Calculated properties

## Mg3In in P63/mmc
DFT (r2SCAN) results
volume: 22.1 Å³ per atom

## CuGa2AsSe2 in I-4m2
DFT (r2SCAN) results
volume: 22.2 Å³ per atom

## Mg2ZnBN3 in P63/mmc
DFT (r2SCAN) results
volume: 12.1 Å³ per atom

## NbRh in P21/m
DFT (r2SCAN) results
volume: 15.8 Å³ per atom
experimental value: NbRh (P4/mmm): volume = 15.38 Å³/atom (diffraction)